First-principles data

* (010) Ba6Ge5N2 surface in Pmmn, #59, Ge-terminated, with Ba beneath: r²SCAN directionally averaged tensile surface stress 0.4 N/m
* Sc2ReSi2 in P4/mbm, #127: r²SCAN real part of the dielectric function at 633 nm 5.2, ε″(633 nm) 16
* WMo3Te2Se6 in P-6m2, at 300 K: r²SCAN+rVV10 phonon frequency at 50% of cumulative κ_lat (grain size 100 nm) 81 cm⁻¹, phonon frequency at 90% of cumulative κ_lat (grain size 100 nm) 129 cm⁻¹
* cubic SrO(100) covered by CsCl-type TmTl(100): r²SCAN+rVV10 with HSE06 band edges (remark: this method failed a lab check: a barrier's change between two metals on one substrate; 4f levels left out) barrier height Φ_Bn -0.212 eV, barrier height Φ_Bp 4.99 eV
* C40H26Br2 in C2: r²SCAN+rVV10 B/G ratio 2.59, longitudinal sound velocity v_L 3.24 km s⁻¹, speed of sound (transverse waves) 1.64 km s⁻¹, average speed of sound 1.83 km s⁻¹, Debye temperature 250 K, minimum lattice thermal conductivity κ_min 0.76 W/(m K)
* Ti5Ir4In in P4/mmm, #123: r²SCAN interband contribution to ε_2 at 0.5 eV 53, interband contribution to ε_2 at 0.75 eV 37, interband contribution to ε_2 at 1 eV 26, interband contribution to ε_2 at 1.25 eV 20, interband contribution to ε_2 at 1.5 eV 26, interband contribution to ε_2 at 2 eV 26
* ZrCuSiAs in P4/nmm: r²SCAN spectral reflectance R(λ) at 450 nm 44 %, spectral reflectance R(λ) at 550 nm 49 %, spectral reflectance R(λ) at 633 nm 48 %, spectral reflectance R(λ) at 650 nm 48 %
* a-SiO2–B2O3–Al2O3–Li2O (71.8 mol% SiO2, 16 mol% B2O3, 6.4 mol% Al2O3, 5.8 mol% Li2O): r²SCAN+rVV10 (remark: a learned potential made the glass) mean Born effective charge of aluminum 2.64 e, mean Born effective charge of boron 2.20 e, mean Born effective charge of lithium 1.09 e, mean Born effective charge of oxygen -1.58 e, mean Born effective charge of silicon 3.17 e
* CoRe2O8 in P-3m1, #164: r²SCAN+U+rVV10 bandgap pressure coefficient α_P -53.9 meV/GPa, theoretical band-gap deformation potential dE_g/d ln V 0.89 eV, theoretical change in the smallest direct energy gap per unit volumetric strain 0.57 eV, volume scaling exponent of the magnetic moment -0.01, incompressibility K 16.5 GPa
* 3C-SiC(110)–IrSn interface: r²SCAN interfacial energy per unit area (γ_int) 1.53 J m⁻²
* ScAl3N4 in Cm, #8, N vacancy defect (Vac_N), 2a site at (0.3, 0, 0.29): r²SCAN with HSE06 band edges (remark: further charges may be stable) (+3/+2) thermodynamic transition level above the valence band edge 1.48 eV, (+3/+2) thermodynamic transition level below the conduction band edge 3.54 eV, (+2/+1) thermodynamic transition level above the valence band edge 1.93 eV, (+2/+1) thermodynamic transition level below the conduction band edge 3.10 eV, (+1/0) thermodynamic transition level above the valence band edge 3.93 eV, (+1/0) thermodynamic transition level below the conduction band edge 1.10 eV
* Fe3Co3Si2 in R3m, #160: r²SCAN saturation magnetization 1.48 T, electron spin polarisation at ε_F 100 % [lab value: Fe1.5Co1.5Si (alloy, Fm-3m): saturation moment per atom 1.405 μB (1.8 K, SQUID magnetometry)]